LiFeSnPbO6 [R3] | DFT-r2SCAN | mean Pb–neighbor distance (6 nearest neighbors): 2.323 Å | mean Sn–neighbor distance (6 nearest neighbors): 2.080 Å
Mg2GeO4 [Fd-3m], Li on Mg's site | r²SCAN with HSE06 band edges (remark: further charges may be stable) | N_unpaired (q = 0): 1 | N_unpaired (q = -1): 0.00
Au8Ag2Pd [C2/m] | DFT-r2SCAN | 46 component of the elastic stiffness tensor in Voigt notation: -1.1 GPa
Ga4AgCuAs2Te4 [C222], at p = 4 GPa | PET-MAD-S 1.6 (machine-learned potential) | mean atomic volume: 25.2 Å³/atom
InScS2 [R-3m] | DFT-r2SCAN | mean atoms-in-molecules (AIM) basin volume for Sc: 10.2 Å3 | mean atoms-in-molecules (AIM) basin volume for In: 25.9 Å3 | mean atoms-in-molecules (AIM) basin volume for S: 27.3 Å3
Y8CP3S3 [R-3m] | DFT-r2SCAN | Vzz(C): -0.16 ×10²¹ V/m² | asymmetry parameter η of the C EFG tensor: 0.00 | Vzz(P): -0.77 ×10²¹ V/m² | asymmetry parameter η of the P EFG tensor: 0.53 | Vzz(S): -0.84 ×10²¹ V/m² | asymmetry parameter η of the S EFG tensor: 0.47
GaCoFe4 [P4/mmm] | DFT-r2SCAN | D_calc: 8.17 g/cc | decomposition energy (negative if stable): 80 meV/atom | E_coh per atom: 4.45 eV atom⁻¹ | electronic density of states at the Fermi level N(EF): 0.54 per eV per atom
orthorhombic I [Cmce] | DFT-r2SCAN | a-axis lattice constant: 7.745 Å | b: 4.631 Å | cell length c: 9.851 Å [observed: a = 7.258, b = 4.783, c = 9.824 Å (293 K, selected crystallographic value, on the paper's own axes)]
PuMgPbO6 [P-31c] | DFT-r2SCAN | number of electrons in occupied 5f states per Pu atom: 4.8 | mean energy of the filled plutonium 5f states measured from the Fermi level: -2.71 eV | number of electrons in occupied 2p states per O atom: 4.7 | mean energy of the filled oxygen 2p states measured from the Fermi level: -3.30 eV
ZnYPO [R-3m], (10-14) surface plane, terminated by ZnO over P | DFT-r2SCAN | change in distance of the outermost O atoms from the slab midplane on relaxation: -0.27 Å | change in distance of the outermost Zn atoms from the slab midplane on relaxation: -0.35 Å
Pb2Bi2Se2S3 [P-3m1] | r²SCAN shifted to the HSE06 gap+SOC | computed optical absorption onset relative to Eg: 0.19 eV | absorption threshold for vertical transitions at α = 10 μm⁻¹: 1.34 eV | absorption coefficient at 589 nm from direct transitions: 32 per μm | theoretical maximum power conversion efficiency of a 0.5 μm thick solar cell from direct absorption: 6.0 %
Au2LaSr2 [P4/mbm] | DFT-r2SCAN | mean atoms-in-molecules (AIM) basin volume for Sr: 21.3 Å3 | mean atoms-in-molecules (AIM) basin volume for La: 36.1 Å3 | mean atoms-in-molecules (AIM) basin volume for Au: 38.8 Å3
RaFeAtO6 [P312] | DFT-HSE06 | largest sphere-integrated Fe moment magnitude: 4.05 μ_B
ZrU2Tl2Se6 [C2/m] | DFT-HSE06 | computed energy band gap: 0.44 eV
Ni3PtZr2Si4 [P-4m2] | PET-OMat-S (machine-learned potential) | elastic tensor component C44: 76.88 GPa | Voigt-Reuss-Hill Poisson ratio ν_VRH: 0.344 | longitudinal wave speed cL in a polycrystal: 5.645 km s⁻¹ | speed of sound (shear waves, polycrystal): 2.754 km s⁻¹ | Debye temperature ΘD from the average sound velocity: 379.4 K
Mn4MgO8 [P-1] | DFT-HSE06 | largest sphere-integrated Mn moment magnitude: 3.30 μ_B
AuCs2BrF8 [Immm] | DFT-r2SCAN | nearest-neighbour bond length d(Br–F): 1.91 Å | nearest-neighbour bond length d(Au–F): 1.93 Å | nearest-neighbour bond length d(Cs–F): 2.96 Å
In3Cu7Y2 [P2/m] | DFT-r2SCAN | mean atoms-in-molecules (AIM) basin volume for Y: 16.6 Å3 | mean atoms-in-molecules (AIM) basin volume for Cu: 15.4 Å3 | mean atoms-in-molecules (AIM) basin volume for In: 21.9 Å3
Ni12La2Si7 [P-6] | DFT-r2SCAN | mean atoms-in-molecules (AIM) basin volume for La: 18.8 Å3 | mean atoms-in-molecules (AIM) basin volume for Ni: 12.4 Å3 | mean atoms-in-molecules (AIM) basin volume for Si: 12.9 Å3
Bi2Ge2S5 [P-3m1] | r²SCAN+rVV10 | mean atomic volume: 23.2 Å³/atom
Cu2Ni3La [P6/mmm] | DFT-r2SCAN | DOS near EF (about ±0.2 eV): 0.550 states/eV per atom
BiInIr2Nb2 [I-42d], 193Ir Mössbauer spectroscopy | DFT-r2SCAN | isomeric shift of iridium referred to Ir metal: 0.99 mm/s
Cu2GeO5 [P1] | DFT-r2SCAN | largest atom-resolved magnetic moment: 0.65 μ_B | magnetic polarization J: 0.00 T | absolute value of the spin polarization at EF: 0.00 % | energy gain of the FM state over the most stable alternative spin configuration: -46 meV per magnetic atom
C8H8AgF3N4O3S [P-1] | r²SCAN+rVV10 | avg. Bader charge (Ag): 0.67 e | avg. Bader charge (C): 0.68 e | avg. Bader charge (O): -1.39 e | avg. Bader charge (N): -1.06 e | avg. Bader charge (H): 0.10 e | avg. Bader charge (S): 3.52 e
NaLi2Zr3Rh3Sn3 [Imm2], at 12 GPa | PBEsol+DMFT | max. long-lived d moment (PM state): 0.036 μ_B | largest instantaneous d-shell moment m_inst: 1.180 μ_B
antiperovskite Sr3SnO [Pm-3m], -0.8% uniaxial strain along [001] | DFT-PBEsol (remark: without LO-TO splitting) | highest-frequency Γ mode without LO–TO splitting: 261 cm⁻¹
Os on Cd2SeTe(110) | DFT-r2SCAN | interfacial energy γ: 2.48 J/m2
sapphire (Al2O3), Si dopant on an Al site next to a C dopant on an Al site | PBE0 (remark: C_Al–Si_Al(-2) has rearranged away from the named sites; the host may rearrange around C_Al–Si_Al(-2)) | double acceptor level (-/2-) above Ev: 6.12 eV
SnNa2F6 [P42/mnm] | DFT-r2SCAN | high-frequency dielectric constant: 1.90 | ionic part of the relative permittivity: 2.51 | refractive index: 1.38 | n_max − n_min: 0.010 | reflectivity below the band gap: 0.025 | optical polarizability: 7.06 Å³ per formula unit
ZnRuY [Imma] | DFT-r2SCAN | 450 nm reflectance: 55 % | 550 nm reflectance: 59 % | 633 nm reflectance: 61 % | 650 nm reflectance: 61 %
Pt2Pd5Mn2 [P-1] | DFT-r2SCAN (remark: metallic, and in good metals electrons carry most of the heat) | K/G: 2.85 | speed of sound (longitudinal): 4.53 km s⁻¹ | transverse acoustic velocity: 2.22 km s⁻¹ | average elastic wave velocity vm: 2.49 km s⁻¹ | Debye temperature (ΘD): 301 K | minimal lattice thermal conductivity (k_min): 0.82 W/(m·K)
Mg2Y2La [I4/mmm] | DFT-r2SCAN | mean atomic volume: 30.6 Å³/atom